First-principles data

When CeO2 (fluorite, Fm-3m) at ambient pressure is measured, the band gap is 3.23 eV (diffuse reflectance). DFT (PBEsol) gives ceria (CeO2) (Fm-3m) (at 10 GPa) a calculated E<sub>gap</sub> of 2.09 eV.
PBE0@PBE gives the (0 1 0) face of Mg<sub>2</sub>Hg<sub>2</sub>ZnTe<sub>5</sub> (Cm) (4.5-Å-thick slab) a calculated E<sub>gap</sub> of 3.38 eV.
hybrid DFT (HSE06) gives PbAuO2 (P-1) a calculated E<sub>gap</sub> of 1.28 eV.
DFT (r2SCAN) predicts that SrPdCd2 (Cmcm) has a calculated E<sub>gap</sub> of 0.00 eV.
hybrid DFT (HSE06) predicts that Sr<sub>2</sub>PO<sub>3</sub>F<sub>3</sub> (Cc) has a calculated E<sub>gap</sub> of 7.20 eV.
hybrid DFT (HSE06) predicts that WICl (P-1) has a calculated E<sub>gap</sub> of 2.57 eV.
DFT (PBEsol) gives TaW2Nb (F-43m) a calculated E<sub>gap</sub> of 0.00 eV.
DFT (r2SCAN) gives Ti2Sn (P63/mmc) a calculated E<sub>gap</sub> of 0.00 eV.
hybrid DFT (HSE06) gives TiV(BO<sub>3</sub>)<sub>2</sub> (R-3) a calculated E<sub>gap</sub> of 1.45 eV.
DFT (PBE) gives BaAg<sub>2</sub>As<sub>2</sub> (I4/mmm) (lattice fixed to that of BaPd<sub>2</sub>As<sub>2</sub>) a calculated E<sub>gap</sub> of 0.00 eV.
hybrid DFT (HSE06) predicts that antifluorite sodium telluride has a calculated E<sub>gap</sub> of 2.88 eV.
As measured, InP (F-43m) has a band gap of 1.35 eV (sphalerite, at Γ). HSE06@PBE gives zinc-blende InP (F-43m) a calculated E<sub>gap</sub> of 1.35 eV.